Hf$_2$RhGa (space group P4/mmm, #123) by PET-OMAD-S (machine-learned potential) => softest optical mode frequency at q = 0 (negative if unstable) 84.87 cm⁻¹
KTl$_2$OsBr$_8$ (space group P2/m, #10) by r²SCAN+rVV10 => electric field gradient V$_{zz}$ at K 1.14 ×10²¹ V/m², asymmetry parameter η of the K EFG tensor 0.67, absolute value of eQV_zz/h at the potassium nucleus 1.67 MHz, highest pure quadrupole resonance frequency of potassium 0.895 MHz, electric field gradient V$_{zz}$ at Tl 10.3 ×10²¹ V/m², asymmetry parameter η of the Tl EFG tensor 0.83
PdTe$_2$/1L WSSe (Se side down) contact by r²SCAN+rVV10 => work per unit area to rigidly separate the interface 0.284 J/m^2, height of the monolayer above the substrate surface 3.54 Å, contact work function 4.80 eV, sheet-induced vacuum level shift 0.578 eV
bilayer with MoTe$_2$ on top of HfNBr by r²SCAN+rVV10 => interlayer binding energy 15.1 meV Å⁻², vdW gap width 3.71 Å, interface dipole Δ 0.0999 eV
R-3m Bi3Se4(0001) on F-43m SiC(110) by r²SCAN+rVV10 with HSE06 band edges (remark: this method failed a lab check: a barrier's change between two metals on one substrate) => Schottky barrier to the conduction band 0.229 eV, Schottky barrier to the valence band 1.99 eV
NiCo$_2$PdTe$_6$ (space group R3, #146) by DFT (r2SCAN) => absolute value of eQV_zz/h at the palladium nucleus 15.7 MHz, highest pure quadrupole resonance frequency of palladium 4.70 MHz
rhombohedral tin telluride, start: HSE06 by G₀W₀@HSE06 => minimum direct G0W0 band gap (HSE06 starting point) 0.39 eV, excess of the smallest direct quasiparticle bandgap over the fundamental one in one-shot GW from HSE06 0.00 eV [lab value: SnTe (Fm-3m): band gap 0.3 eV (0 K)]
Ca8PdZn2 (space group C2/m) by DFT (r2SCAN) => mean atomic volume 31 Å^3/atom
MnMoTeO$_6$ (space group P2$_1$2$_1$2, #18) by r²SCAN+U+rVV10 => total magnetic moment per atom 0.0 Bohr magnetons per atom
potassium tetrabromoindate (KInBr$_4$) (space group Pnna, #52) by r²SCAN+rVV10 => absolute value of eQV_zz/h at the indium nucleus 67.2 MHz, highest pure quadrupole resonance frequency of indium 11.1 MHz
Ag$_3$SnP$_7$ (space group P2$_1$/m, #11), at 300 K by DFT (r2SCAN) => a-axis lattice thermal conductivity 3.0 W/m·K, κ$_{lat}$ (b axis) 2.7 W/m·K, lattice thermal conductivity along [001] 2.8 W/m·K [lab value: thermal conductivity 1.5 W/(m K) (polycrystal, 295 K, less the electrons' part, lattice part of the measured thermal conductivity)]
Sr$_2$IrSi (space group R3m, #160) by r²SCAN+rVV10 => theoretical band-gap energy (incl. SOC) 0.00 eV
PrNi$_2$B$_2$C (space group I4/mmm, #139) by DFT (r2SCAN) => product of resistivity and electron mean free path along the least favourable axis 19.2 ×10⁻¹⁶ Ω m²
Ca$_3$SnTe$_4$ (space group I-42m, #121) by DFT (r2SCAN) => theoretical minimum direct band gap 1.845 eV
β-berlinite (aluminum phosphate), (10-12)-oriented surface by DFT (r2SCAN) => E$_{vac}$ − E$_{VBM}$ 7.2 eV
Hf$_6$PtAs$_2$ (space group P-62m, #189) by DFT (r2SCAN) => average Hf Bader charge 1.06 e, average Pt Bader charge -2.60 e, average As Bader charge -1.88 e
Pd$_4$Pt$_3$Cu$_2$ (space group C2/m, #12) by DFT (r2SCAN) => ħω_p (intraband, unscreened) 4.40 eV, lowest bare plasma energy over all polarisations 3.60 eV, LSPR quality factor −ε′/ε″ (λ = 633 nm) 0.90, solar absorptance of an opaque sample 24 %, visible light transmission (VLT) through a 10 nm film 21 %, hyperbolic spectral bandwidth Δ(ħω) 0.00 eV
La3TaO7 (space group P-1) by DFT (r2SCAN) => mean atomic volume 15 Å^3/atom
CuHg$_2$InTe$_4$ (space group Cm, #8), +3.6% biaxial strain in the (010) plane, other dimensions held by DFT (PBEsol) => softest optical mode frequency at q = 0 (negative if unstable) 25.24 cm⁻¹
Mg$_6$AgIn$_5$ (space group Cmmm, #65) by DFT (r2SCAN) => DOS at E$_F$ 0.36 per eV per atom
La$_2$H$_2$TeSe (space group P-3m1, #164) by DFT (r2SCAN) => effective mass of electrons 0.42 mₑ
Y3Cu2Zn (space group P4/mmm) by DFT (r2SCAN) => bulk modulus 72 GPa
ErFe6Ge6 (space group No. 191) by DFT (r2SCAN) => C$_{abs}$/V of a small sphere in water (400–700 nm) 12 μm²/μm³, C$_{abs}$/V of a small sphere in water (700–1350 nm) 4.5 μm²/μm³
NaMoSbO5 (space group P21/c), (100) surface, ending in Sb over O, from the bulk band edges by DFT (r2SCAN) => E$_{vac}$ − E$_{VBM}$ 5.8 eV
C$_{20}$H$_{44}$N$_4$NiO$_4$P$_2$S$_4$ (space group P-1, #2) by r²SCAN+rVV10 => electric field gradient V$_{zz}$ at Ni -19.1 ×10²¹ V/m², asymmetry parameter η of the Ni EFG tensor 0.22, absolute value of eQV_zz/h at the nickel nucleus 74.7 MHz, highest pure quadrupole resonance frequency of nickel 37.7 MHz, electric field gradient V$_{zz}$ at P -3.22 ×10²¹ V/m², asymmetry parameter η of the P EFG tensor 0.11
Ca2Ti4O7 (space group I4/mmm), (100) surface by DFT (r2SCAN) => E$_{surf}$ 1.0 J/m^2
Sr$_3$In$_4$Pb (space group Cmcm, #63) by DFT (r2SCAN) => L* 81, CIELAB a* -1, CIE 1976 b* coordinate -4, metric chroma C*$_{ab}$ 4
MnNi$_4$Ga$_3$(10-11) surface (space group R-3m, #166), outermost layer a half layer of Ni, subsurface Ga, Ni, Ga, Ni and Ga by DFT (r2SCAN) => electron work function 4.5 eV
amorphous Hf40La36Zr24 oxynitride with 25% N by r²SCAN+rVV10 (remark: a learned potential made the glass) => harmonic heat capacity at 500 K 0.353 J/(g K), harmonic heat capacity at 600 K 0.363 J/(g K)
NiCo$_2$S$_6$ (space group Pbca, #61) by DFT (r2SCAN) => bulk modulus 107 GPa
Mg$_3$Y$_2$Cu (space group R-3m, #166), substitutional Ag on the Cu site (AgCu), 1 in 4 by DFT (PBEsol) => substitution energy E$_{sub}$ -0.6 eV
tin(II) metaphosphate (SnP$_2$O$_6$) (space group Cc, #9) by DFT (r2SCAN) => mean on-site force constant Φ$_{ii}$ of Sn 140 N/m, mean on-site force constant Φ$_{ii}$ of P 1023 N/m, mean on-site force constant Φ$_{ii}$ of O 377 N/m